Formula & Space group & System & expt. & Functional & Result \\
\hline
Y4Ni2Ru & C2/m & - & - & DFT (r2SCAN) & energy above the convex hull 91 meV per atom; E$_{coh}$ 4.85 eV per atom; DOS(E$_{F}$) 0.69 per eV per atom; bare linear specific-heat coefficient γ$_{b}$ 11.34 mJ/(mol K²); crystal density 6.09 g/cm^3 \\
Li3Cu4FeO8 & C2/m & - & - & r²SCAN+U & energy above the convex hull 53 meV per atom; DOS(E$_{F}$) 0.25 per eV per atom; bare linear specific-heat coefficient γ$_{b}$ 9.4 mJ/(mol K²); crystal density 5.31 g/cm^3 \\
ordered TiGe$_{0.5}$Si$_{1.5}$ & Pmma & - & - & r²SCAN, quasi-harmonic to first order, at constant pressure, with the electrons' part, if any & C$_{p}$(300 K) from r2SCAN 66.3 J/(mol K) \\
Nb2WTiO8 (niobium tungsten titanium oxide) & #65 & (100) face, d_slab = 3.4 Å & - & PBEsol+DMFT & electronic specific heat coefficient C$_{el}$/T 41.77 mJ/(mol K²) \\
In$_{2}$Au$_{4}$ScLa & R$\bar{3}$m & - & - & DFT (r2SCAN) & energy above the convex hull 36 meV per atom; E$_{coh}$ 4.03 eV per atom; DOS(E$_{F}$) 0.49 per eV per atom; bare linear specific-heat coefficient γ$_{b}$ 9.20 mJ/(mol K²); crystal density 11.64 g/cm^3; formation energy per atom including spin-orbit coupling -0.740 eV per atom \\
Ga$_{2}$V$_{3}$ & - & (100)-oriented slab, about 10 Å thick, with Zn for the outermost Ga & - & PBEsol+DMFT & electronic specific heat coefficient C$_{el}$/T 20.080 mJ/(mol K²) \\
infinite-layer CuCaO$_{2}$ & - & - & - & DFT (r2SCAN) & C$_{v}$(50 K) 10.0 J/(mol K); C$_{v}$(100 K) 36.8 J/(mol K); C$_{v}$(200 K) 69.6 J/(mol K); C$_{v}$(298 K) 83.2 J/(mol K); C$_{v}$(600 K) 94.8 J/(mol K); C$_{v}$(1000 K) 98.0 J/(mol K) \\
MgBa$_{2}$B$_{6}$O$_{12}$ & R$\bar{3}$ & - & - & DFT (r2SCAN) & C$_{v}$(50 K) 57 J/(mol K); C$_{v}$(100 K) 139 J/(mol K); C$_{v}$(200 K) 242 J/(mol K); C$_{v}$(298 K) 311 J/(mol K); C$_{v}$(600 K) 426 J/(mol K); C$_{v}$(1000 K) 481 J/(mol K) \\
TiInCuTe$_{3}$ & Cmcm & - & - & r²SCAN+rVV10 & energy above the convex hull 83 meV per atom; E$_{coh}$ 3.68 eV per atom; DOS(E$_{F}$) 0.16 per eV per atom; bare linear specific-heat coefficient γ$_{b}$ 2.22 mJ/(mol K²); crystal density 6.67 g/cm^3; formation energy per atom including spin-orbit coupling -0.471 eV per atom \\
wurtzite GaN & P63mc & - & standard entropy 36.4 J/(mol K) (at 298 K, by low-temperature heat-capacity calorimetry) & DFT-PBEsol & 298.15 K entropy 32.96 J/(mol K) \\
GaZn$_{4}$Ba$_{5}$ & P4/mmm & - & - & DFT (r2SCAN) & energy above the convex hull 51 meV per atom; E$_{coh}$ 2.09 eV per atom; DOS(E$_{F}$) 0.67 per eV per atom; bare linear specific-heat coefficient γ$_{b}$ 15.9 mJ/(mol K²); crystal density 5.00 g/cm^3 \\
Co3Al2Si & P4/mmm & (110) surface, 3.9 Å film & - & PBEsol+DMFT & electronic specific heat coefficient C$_{el}$/T 48.036 mJ/(mol K²) \\
Al$_{2}$IrNb & P4/mmm & - & - & DFT (r2SCAN) & softest optical mode frequency at q = 0 (negative if unstable) 132.4 1/cm; average linear CTE at room temperature 7.189 ppm/°C; thermodynamic Grüneisen parameter γ$_{th}$ at room temperature 1.639; C$_{p}$(300 K) 90.40 J/(mol K); 298.15 K entropy 104.04 J/(mol K) \\
cubic Gd$_{2}$O$_{3}$ & - & - & volume 15.80 Å³/atom (293 K, diffraction), density 7.407 g/cm³ (291 K, pycnometry), bulk modulus 134 GPa (powder, equation of state), heat capacity 106.7 J/(mol K) (298.15 K) & DFT (r2SCAN) & V(300 K) 15.89 Å^3/atom; density at room temperature 7.58 g/cm^3; static bulk modulus 142 GPa; bulk modulus (0 K) 139 GPa; bulk modulus (300 K) 137 GPa; isobaric heat capacity at room temperature 105.0 J/(mol K) \\
BaYCuFeO5 & P4mm & - & - & r²SCAN+U & C$_{v}$(50 K) 31.5 J/(mol K); C$_{v}$(100 K) 85.5 J/(mol K); C$_{v}$(200 K) 153.9 J/(mol K); C$_{v}$(298 K) 185.4 J/(mol K); C$_{v}$(600 K) 213.3 J/(mol K); C$_{v}$(1000 K) 220.5 J/(mol K) \\
KRbAs & Pmma & - & - & r²SCAN+rVV10 & energy above the convex hull 55 meV per atom; E$_{coh}$ 2.06 eV per atom; DOS(E$_{F}$) 0.60 per eV per atom; bare linear specific-heat coefficient γ$_{b}$ 4.23 mJ/(mol K²); crystal density 2.88 g/cm^3 \\